Calculated properties

Mo2MnSnN in P4/mmm was studied in r2SCAN, where its atomic volume equals 14 Å³ per atom.
Within rev-vdW-DF2, mercury technetium fluoride (HgTcF6) in C2/m is found to have an atomic volume of 15 Å³ per atom.
C18H8N2 in P21/c was studied in r2SCAN+rVV10, where its atomic volume equals 11 Å³ per atom.
Within PET-MAD-S 1.6 (machine-learned potential), cadmium aluminum oxide (CdAl2O4) in P21/m (-2% biaxial strain in the (001) plane) is found to have an atomic volume of 10 Å³ per atom.
sodium beryllium antimonide (NaBeSb) in P63/mmc was studied in r2SCAN, where its atomic volume equals 23 Å³ per atom. Experimentally, NaBeSb (P63/mmc) has a volume of 23.10 Å³/atom (diffraction).
TiAlMoNi intermetallic in Cmm2 was studied in AM05, where its atomic volume equals 14 Å³ per atom.
Within r2SCAN, HfZrCoRh in F-43m is found to have an atomic volume of 17 Å³ per atom.
Within PBEsol+D4, CO2 in R-3m (at 0.5 GPa) is found to have an atomic volume of 14 Å³ per atom. Experiment gives CO2 (Pa-3) at ambient pressure a volume of 14.82 Å³/atom (150 K, diffraction).